formula, source, unit cell volume
"As3Ir (Im-3, Z = 8, diffraction)", measured, "607.1 Å³, or 18.97 Å³ per atom"
"NiH14SO11 (P212121, Z = 4, 295 K, diffraction)", measured, "951.8 Å³, or 8.81 Å³ per atom"
"Ba5As3ClO12 (P63/m, 42 atoms per cell, 298 K, diffraction)", measured, "747 Å³, or 17.78 Å³ per atom"
"C8H10ClN3O2 (P-1, 48 atoms per cell, 100 K, diffraction)", measured, "471.8 Å³, or 9.83 Å³ per atom"
"SmHSO5 (P21/c, 32 atoms per cell, 100 K, diffraction)", measured, "354.6 Å³, or 11.08 Å³ per atom"
"C10H3Cl6NO (P21, 42 atoms per cell, 193 K, diffraction)", measured, "665.2 Å³, or 15.84 Å³ per atom"
"K2NaCrF6 (Fm-3m, 40 atoms per cell, 293 K, diffraction)", measured, "566.6 Å³, or 14.17 Å³ per atom"
"YIn (Pm-3m, 2 atoms per cell, diffraction)", measured, "55.31 Å³, or 27.65 Å³ per atom"
"NpB2C (ThB2C-type rhombohedral, R-3m, hexagonal axes, 36 atoms per cell, single crystal, 295 K, hexagonal setting, single-crystal X-ray diffraction)", measured, "397.9 Å³, or 11.05 Å³ per atom"
"La4MnS6O (P63mc, 24 atoms per cell, 153 K, X-ray diffraction)", measured, "530.8 Å³, or 22.12 Å³ per atom"
"C6H7O4NICl (P-1, Z = 2, 298 K, diffraction)", measured, "476.2 Å³, or 11.91 Å³ per atom"
"Pr6S4N3Cl (Pnma, Z = 4, 293 K, diffraction)", measured, "1238 Å³, or 22.11 Å³ per atom"
"Y (P63/mmc, 2 atoms per cell, 293 K)", measured, "66.11 Å³, or 33.06 Å³ per atom"
"Ba3Mg4Au4 (Immm, Z = 2, single crystal, single-crystal X-ray diffraction)", measured, "590.7 Å³, or 26.85 Å³ per atom"
"Mg2Si (Fm-3m, 12 atoms per cell, 300 K)", measured, "254.8 Å³, or 21.24 Å³ per atom"
"SrGa4O7 (C2/c, 48 atoms per cell, diffraction)", measured, "677.2 Å³, or 14.11 Å³ per atom"
"Cu3CoC6N6 (trigonal Ag3[Co(CN)6] type, P-31m, 16 atoms per cell, 300 K, synchrotron powder XRD)", measured, "277.3 Å³, or 17.33 Å³ per atom"
"C (graphite α, hexagonal, P63/mmc, 4 atoms per cell, 293 K)", measured, "35.18 Å³, or 8.80 Å³ per atom"
"H9C6S3I (P-1, 38 atoms per cell, 200 K, diffraction)", measured, "527 Å³, or 13.87 Å³ per atom"
"InGaS3 (P61, Z = 6, single crystal, 100 K, single-crystal X-ray diffraction)", measured, "682.7 Å³, or 22.76 Å³ per atom"
"Na4UC3O11 (P-3c1, Z = 4, 293 K, diffraction)", measured, "967.9 Å³, or 12.74 Å³ per atom"
"C4H3NO (P-1, Z = 4, 293 K, diffraction)", measured, "378.3 Å³, or 10.51 Å³ per atom"
"SiO2 (high-cristobalite, Fd-3m, 24 atoms per cell, high-temperature form)", measured, "362.6 Å³, or 15.11 Å³ per atom"
"KHgSbS3 (C2/c, 48 atoms per cell, diffraction)", measured, "1272 Å³, or 26.51 Å³ per atom"